DFT (r2SCAN) gives ScAgIn [P63/mmc] a PDOS(EF) of scandium 3d orbitals per eV per atom of Sc of 1.13, a PDOS(EF) of silver 4d orbitals per eV per atom of Ag of 0.080, a PDOS(EF) of indium 5s orbitals per eV per atom of In of 0.016 and a PDOS(EF) of indium 5p orbitals per eV per atom of In of 0.45.

PET-OMat-S (machine-learned potential) gives Pt2Si [I4/mmm] a G_VRH of 58.95 GPa, a polycrystalline Young's modulus (Hill) of 161.4 GPa, a single-crystal elastic constant C11 of 279.5 GPa, a single-crystal elastic constant C12 of 195.9 GPa, a single-crystal elastic constant C13 of 170.0 GPa and a single-crystal elastic constant C33 of 235.8 GPa.

DFT (r2SCAN) predicts that perovskite KZnF3 [Pm-3m] has a Tr(κL)/3 at 300 K of 3.287 W m⁻¹ K⁻¹ and an isotopically pure lattice thermal conductivity κ_pure at 300 K, averaged over x, y and z of 3.298 W m⁻¹ K⁻¹. Experimentally, it has a thermal conductivity of 5.5 W/(m K) (295 K).

hybrid DFT (HSE06) gives the Ga4BP5(11-20) surface [R3m] (7.4 Å thick layer) a calculated smallest direct gap of 1.926 eV.

DFT (r2SCAN) predicts that C14 ScFe2 [P63/mmc] has an average atomic basin volume of scandium from Bader analysis of 11.2 Å3 and an average atomic basin volume of iron from Bader analysis of 16.3 Å3.

DFT (r2SCAN) predicts that Co2Si on 3C-SiC (100) has a specific interfacial energy of 1.85 J/m^2.

DFT (r2SCAN) gives CaW2Si2C [P4/mmm] a plasma frequency of 3.83 eV, a root-mean-square Fermi velocity of 4.57 ×10⁵ m/s, a resistivity–mean free path product (ρλ) of 16.6 ×10⁻¹⁶ Ω m², a smallest principal plasma frequency of 2.71 eV, a maximum plasma frequency of 4.28 eV and a ρλ product along the best axis of 13.5 ×10⁻¹⁶ Ω m².

r2SCAN+rVV10 gives MgSc2SiSe6 [P-1] a volume per atom of 23.4 A^3/atom.

PBEsol+U gives In2VO5 [Pna21] an optical dielectric constant of 6.29, an ionic contribution to the dielectric constant of 14.3, a refr. index of 2.51, an optical anisotropy Δn of 0.227, a sub-gap reflectivity R of 0.185 and an optical polarizability of 14.2 Å³ per formula unit.

r2SCAN+U predicts that V2OF8 [P2/c] has a bulk modulus B of 8 GPa.

DFT (r2SCAN) predicts that Sr2Ag4Ga3Sn [P-4m2] has a Sn 5s orbital occupancy per atom of 1.5, a centroid of the occupied Sn 5s PDOS (EF = 0) of -7.36 eV, a Sn 5p orbital occupancy per atom of 3.1 and a centroid of the occupied Sn 5p PDOS (EF = 0) of -2.72 eV.

r2SCAN+rVV10 with HSE06 band edges predicts that a Sr atom occupying a K lattice site in antifluorite K2PtCl6 (assuming phase equilibrium with the bulk decomposition products) (remark: further charges may be stable) has an energy of defect formation with the Fermi level at the gap centre of 0.11 eV.

r2SCAN+U predicts that ordered inverse spinel Mg2MnO4 has an elastic stiffness constant C11 of 292 GPa, an elastic stiffness constant C12 of 80.1 GPa, an elastic stiffness constant C13 of 133 GPa, an elastic stiffness constant C33 of 221 GPa, an elastic stiffness constant C44 of 108 GPa and an elastic stiffness constant C66 of 56.7 GPa.

DFT (r2SCAN) gives Ba5Sr3Au2 [Ibam] a minimum strontium–gold bond distance d_min of 3.11 Å, a minimum barium–gold bond distance d_min of 3.23 Å and a shortest Ba–Ba distance of 4.47 Å.

r2SCAN with HSE06 band edges gives a Li atom occupying a Hg lattice site in Mg2HgCdS4 [I-42m] a spectral width of the emission at T = 300 K (e⁻ capture, initial q = 0) of 0.51 eV.

DFT (r2SCAN) gives HoZnAsO [P4/nmm] an average atomic basin volume of holmium from Bader analysis of 14.5 Å3, an average atomic basin volume of zinc from Bader analysis of 13.5 Å3, an average atomic basin volume of arsenic from Bader analysis of 27.4 Å3 and an average atomic basin volume of oxygen from Bader analysis of 12.4 Å3.

B3LYP predicts that Al3PAs2 [Imm2] ((001) in-plane biaxial strain of +3%) has a calculated smallest direct gap of 3.027 eV.

r2SCAN + spin-orbit coupling predicts that holes in SrLaAl3O7 [Cmm2] (remark: The holes are so heavy that they may hop rather than move in bands, which the calculation assumes) has a peak relaxation-time-normalized power factor at 300 K of 8.4 ×10¹⁰ W/(m K² s), a peak relaxation-time-normalized power factor at 600 K of 10 ×10¹⁰ W/(m K² s) and a peak relaxation-time-normalized power factor at 900 K of 10 ×10¹⁰ W/(m K² s).

DFT (r2SCAN) gives Hf6RuIn2 [P-62m] a mean ε2 over 800–2500 nm (interband only, no Drude term) of 32.

AMSET without the carriers' screening of phonons (r2SCAN's bands fitted to HSE06's, with spin-orbit coupling) predicts that AgBi2Se3Cl [C2/m] (temperature: 900, bands: hse06, carriers: electrons, doping: 19) has an n-type carrier mobility at 900 K computed with AMSET of 3 cm²/(V s), an electron drift mobility along the second-best axis at T = 900 K from AMSET of 1 cm²/(V s), a relative contribution of polar optical phonons to electron scattering in the pure crystal at 900 K of 90 %, a Fröhlich scattering rate for electrons in the pristine material at 900 K of 445.1 per ps, a μe (n = 10¹⁹ cm⁻³, 900 K, AMSET) of 3 cm²/(V s) and an n-type electrical conductivity from AMSET at a carrier density of 10¹⁹ cm⁻³ and T = 900 K of 6 S/cm.

DFT (r2SCAN) predicts that Ag2ZnIn7 [I4/mmm] has a net magnetic moment μ of 0.00 μ_B/atom.

r2SCAN+rVV10 predicts that Nb2PdSe4S2 [C2/m] has a calculated band gap energy Eg of the free-standing monolayer of 0.00 eV.

r2SCAN+U gives Ag3Mn(PO4)2 [P-1] an antiferromagnetic-to-paramagnetic transition temperature of 5.0 K, a magnetic transition temperature (MFA) of 12 K, a Weiss temperature θW of -13 K, a width of the magnon spectrum of 1.6 meV, a maximum magnon velocity v_max of 1.2 km s⁻¹ and a velocity of the slowest spin waves of 0.11 km s⁻¹.

DFT (r2SCAN) predicts that Pd12ZnBi3 [P4/mmm] has an optical absorption per unit volume of a small spherical particle in water between 400 and 700 nm of 12 μm²/μm³ and an optical absorption per unit volume of a small spherical particle in water between 700 and 1350 nm of 3.0 μm²/μm³.

vdW-DF3-opt2 gives AuPS2 [Pm] a calculated smallest direct gap of 0.725 eV.

r2SCAN + spin-orbit coupling gives Sc2S3 [Fddd] a number density of carriers of each sign without doping at 900 K of 3.4e+16 cm⁻³.

DFT (r2SCAN) predicts that Mn2Pd6B [P4/mmm] has a ρ_calc of 9.67 g cm⁻³, an energy above the convex hull of competing phases of 66 meV atom⁻¹, a cohesive energy Ec of 4.52 eV/atom and a density of states at the Fermi level of 0.20 per eV per atom.

PBEsol+U predicts that CuRuF6 [P-1] has an ε(0) of 6.3.

r2SCAN+U predicts that SrFeP2O7 [P21/c] has a √⟨u²⟩ per Cartesian component for Sr at 298 K of 0.089 Å, a √⟨u²⟩ per Cartesian component for Fe at 298 K of 0.086 Å, a √⟨u²⟩ per Cartesian component for P at 298 K of 0.073 Å and a √⟨u²⟩ per Cartesian component for O at 298 K of 0.097 Å.

r2SCAN + spin-orbit coupling gives RuSbAs [Pmn21] (remark: The undoped crystal's own electrons and holes change the coefficient by 10 μV/K or more up to 10¹⁹ per cm³ at 600 K and up to 10²⁰ at 900 K, and the second set's often at heavier doping and lower temperature too. Those values hang on the gap, and on giving electrons and holes the same relaxation time. r2SCAN usually makes a gap too narrow. HSE06 gives these bands a gap of 0.72 eV) an intrinsic a-axis conductivity per unit relaxation time (σa/τ) at T = 300 K of 0.0023 ×10¹⁸ per Ω m s, an intrinsic a-axis conductivity per unit relaxation time (σa/τ) at T = 600 K of 0.29 ×10¹⁸ per Ω m s, an intrinsic a-axis conductivity per unit relaxation time (σa/τ) at T = 900 K of 2.0 ×10¹⁸ per Ω m s, an undoped electrical conductivity over relaxation time along the b axis at 300 K of 0.0026 ×10¹⁸ per Ω m s, an undoped electrical conductivity over relaxation time along the b axis at 600 K of 0.32 ×10¹⁸ per Ω m s and an undoped electrical conductivity over relaxation time along the b axis at 900 K of 2.1 ×10¹⁸ per Ω m s.

r2SCAN+rVV10 gives the (001) surface of LiAlSiTe4 [Pm] a surface energy σ of 0.28 J/m^2.

DFT (r2SCAN) predicts that LaY3O6 [C2] has an average atomic basin volume of lanthanum from Bader analysis of 19.3 Å3, an average atomic basin volume of yttrium from Bader analysis of 13.2 Å3 and an average atomic basin volume of oxygen from Bader analysis of 16.5 Å3.